First-principles data

At the r²SCAN level, In<sub>6</sub>AlP<sub>3</sub>As<sub>4</sub> (space group R3m, rhombohedral) shows an a-axis lattice constant of 3.894 angstrom, a c of 68.18 angstrom, a density of 6.166 g cm⁻³, an average nearest-neighbor distance of 2.746 angstrom, a shortest center-to-vertex distance in the As coordination polyhedron of 2.802 angstrom and a largest As–ligand distance in the first coordination shell of 2.847 angstrom.

At the r2SCAN+D3(BJ) level, TaWV<sub>2</sub>S<sub>8</sub> (space group Pmm2, orthorhombic) (under biaxial strain of +0.8% in the (010) plane) shows an a-axis lattice constant of 3.241 angstrom, a unit cell dimension b of 12.11 angstrom, a c of 5.620 angstrom, a density of 5.442 g cm⁻³, an average nearest-neighbor distance of 2.391 angstrom and a shortest center-to-vertex distance in the V coordination polyhedron of 2.365 angstrom.

At the r²SCAN level, a Pt dopant on a Ni site (site 1 of 3) in Ni<sub>5</sub>AuAgIn<sub>5</sub> (space group Cm, monoclinic) (1 out of 15) shows an a-axis lattice constant of 9.057 angstrom, a unit cell dimension b of 5.385 angstrom, a c of 8.803 angstrom, a ⟨d⟩ from the doped site to its 10 NNs of 2.728 angstrom and a ΔV<sub>atom</sub>/V<sub>atom</sub> of 1.300 %.

At the r²SCAN level, W<sub>2</sub>Mo (space group Cmcm, orthorhombic) (under biaxial strain of +2.4% in the (001) plane) shows an a-axis lattice constant of 3.238 angstrom, a unit cell dimension b of 13.74 angstrom, a c of 4.383 angstrom, a density of 15.79 g cm⁻³, an average nearest-neighbor distance of 2.725 angstrom and a shortest center-to-vertex distance in the Mo coordination polyhedron of 2.725 angstrom.

At the r²SCAN level, Ga<sub>4</sub>As<sub>3</sub>N (space group Pm-3m, cubic) shows an a-axis lattice constant of 5.129 angstrom, a density of 6.371 g cm⁻³ and an average nearest-neighbor distance of 2.564 angstrom.

At the r2SCAN+D3(BJ) level, HfSn<sub>2</sub>Te<sub>6</sub> (space group C2/m, monoclinic) (ε_[001] = -0.5%, uniaxial) shows an a-axis lattice constant of 15.14 angstrom, a unit cell dimension b of 3.993 angstrom, a c of 9.865 angstrom, a density of 6.766 g cm⁻³, an average nearest-neighbor distance of 2.899 angstrom and a shortest center-to-vertex distance in the Sn coordination polyhedron of 2.919 angstrom.

At the HSE level, La<sub>2</sub>S<sub>2</sub>HF (space group P-6m2, hexagonal) shows an a-axis lattice constant of 4.114 angstrom, a c of 7.685 angstrom, a density of 5.336 g cm⁻³ and an average nearest-neighbor distance of 2.593 angstrom.

At the r2SCAN+D3(BJ) level, P substituting for Se (site 7 of 7) in HfZr4Se7Te3 (space group P3m1) (1 in 21) shows an a-axis lattice constant of 3.829 angstrom, a c of 31.62 angstrom, a ⟨d⟩ from the doped site to its 3 NNs of 2.554 angstrom and a ΔV<sub>atom</sub>/V<sub>atom</sub> of -1.018 %.

At the r2SCAN-L level, KPb2Cl5 (space group P21/c) (remark: it relaxed far from the starting structure) shows an a-axis lattice constant of 8.843 angstrom, a unit cell dimension b of 7.962 angstrom, a c of 12.548 angstrom and a β of 89.99 degrees.

At the r2SCAN+D3(BJ) level, C<sub>12</sub>H<sub>11</sub>Cl<sub>3</sub>CoN<sub>6</sub> (space group P-1, triclinic) (external pressure of 0.5 GPa) shows an a-axis lattice constant of 6.551 angstrom, a unit cell dimension b of 9.651 angstrom, a c of 12.22 angstrom, a density of 1.807 g cm⁻³, an average nearest-neighbor distance of 1.248 angstrom and a shortest center-to-vertex distance in the Cl coordination polyhedron of 2.013 angstrom. As measured, C12H11Cl3CoN6 (P-1) has a = 6.717, b = 9.674, c = 12.513 Å (single crystal, 100 K, single-crystal X-ray diffraction, on the paper's own axes).

According to r2SCAN+D3(BJ), As substituting for Se (site 4 of 5) in Pt5SSe5Te4 (space group P3m1) (1 in 15) has an a-axis lattice constant of 3.845 angstrom, a c of 25.85 angstrom, a ⟨d⟩ from the doped site to its 3 NNs of 2.528 angstrom and a ΔV<sub>atom</sub>/V<sub>atom</sub> of -0.195 %.

At the r²SCAN level, Mn<sub>5</sub>Co<sub>6</sub>Si (space group Immm, orthorhombic) shows an a-axis lattice constant of 3.990 angstrom, a unit cell dimension b of 5.659 angstrom, a c of 11.99 angstrom, a density of 8.053 g cm⁻³ and an average nearest-neighbor distance of 2.433 angstrom.

At the r²SCAN level, Sr2O5I (space group C2) shows an a-axis lattice constant of 10.81 angstrom, a unit cell dimension b of 4.817 angstrom, a c of 6.755 angstrom, a density of 4.321 g cm⁻³, an average nearest-neighbor distance of 2.039 angstrom and a conventional-cell β of 123.4 degrees.

According to r²SCAN, Co<sub>3</sub>Pt<sub>2</sub>Cu (space group C2/m, monoclinic) has an a-axis lattice constant of 8.460 angstrom, a unit cell dimension b of 2.671 angstrom, a c of 7.325 angstrom, a density of 13.76 g cm⁻³, an average nearest-neighbor distance of 2.505 angstrom and a conventional-cell β of 113.1 degrees.

At the r2SCAN+rVV10 level, Heusler Ru2HfSn (space group Fm-3m) shows an a-axis lattice constant of 6.383 angstrom.

According to r²SCAN, Zr<sub>4</sub>GaSi (space group I422, tetragonal) (external pressure of 3 GPa) has an a-axis lattice constant of 6.605 angstrom, a c of 5.339 angstrom, a density of 6.597 g cm⁻³, an average nearest-neighbor distance of 2.778 angstrom, a shortest center-to-vertex distance in the Si coordination polyhedron of 2.670 angstrom and a largest Si–ligand distance in the first coordination shell of 2.832 angstrom.